potassium neodymium tetraphosphate in C2/c, no. 15 by r²SCAN => average volume per atom 13.7 Å³ per atom [lab value: volume 13.55 Å³/atom (diffraction)]